cotunnite-type CaH2 in Pnma | HSE | lattice parameter along the a axis 5.899 Å | cell parameter along the b axis 3.567 Å | lattice parameter c 6.755 Å [expt.: a = 5.945, b = 3.592, c = 6.805 Å (powder X-ray diffraction, on the paper's own axes)]
Ta5WC6 in C2/m, silicon-on-carbon substitution (next to 4 Ta and 2 W), 1 in 18 | r²SCAN | lattice parameter along the a axis 10.53 Å | cell parameter along the b axis 3.180 Å | lattice parameter c 9.006 Å | ⟨dNN⟩ (dopant site, 6-fold coordination) 2.442 Å | ΔV_atom/V_atom 3.243 %
Mg2Sc2Ir4B in I4/mmm | r²SCAN | lattice parameter along the a axis 6.023 Å | lattice parameter c 7.524 Å